First-principles data

[DFT-r2SCAN] RuNiCuAl₃ [P4mm]: mean atomic volume = 12.7 Å^3/atom
[DFT-r2SCAN] Cu₃MoS₄ [P4̄3m]: mean atomic volume = 20.2 Å^3/atom
[RPBE] Nd₂Te₃ [Pnma]: mean atomic volume = 34.1 Å^3/atom; vs measured: volume 31.72 Å³/atom (153 K, diffraction)
[DFT-r2SCAN] TaRuAs [F4̄3m], +1.5% biaxial strain in the (111) plane: mean atomic volume = 17.7 Å^3/atom
[PET-OMat-S (machine-learned potential)] YbNi₂Sn [Pm3̄m]: mean atomic volume = 16.8 Å^3/atom; vs measured: YbNi2Sn (Fm-3m): volume 16.04 Å³/atom (diffraction)
[GFN1-xTB (tight binding)] ordered Ge₀.₂₅Si₀.₇₅ [P4̄m2], +0.75% biaxial strain in the (001) plane: mean atomic volume = 22.7 Å^3/atom
[DFT-PBEsol] Eu2Rh2Al8SiGe3 [I4mm], at 8 GPa: mean atomic volume = 16.8 Å^3/atom
[PET-MAD-S 1.6 (machine-learned potential)] TaV₄ [I4/m]: mean atomic volume = 14.6 Å^3/atom
[DFT (LDA)] In₄NP₂As [Pm]: mean atomic volume = 22.7 Å^3/atom
[DFT-r2SCAN] Tl₃PbZn₂F₉ [P3̄m1]: mean atomic volume = 16.3 Å^3/atom
[DFT-HSE06] BaSrCaWO₆ [Cm]: mean atomic volume = 14.3 Å^3/atom
[DFT-HSE06] Zr₃Au₃Zn₃Al₂Ga [P1̄]: mean atomic volume = 17.4 Å^3/atom
[DFT-r2SCAN] NaTiO(PO₄) [Pnma]: mean atomic volume = 11.6 Å^3/atom
[r²SCAN+SOC] AgHg2GaS4 [I-42m], -1% biaxial strain in the (001) plane: mean atomic volume = 23.5 Å^3/atom
[r²SCAN+rVV10] CsHg₂Br [P2₁/m]: mean atomic volume = 37.2 Å^3/atom
[DFT-r2SCAN] Y3AuAl3Ge2 [P-62m]: mean atomic volume = 20.3 Å^3/atom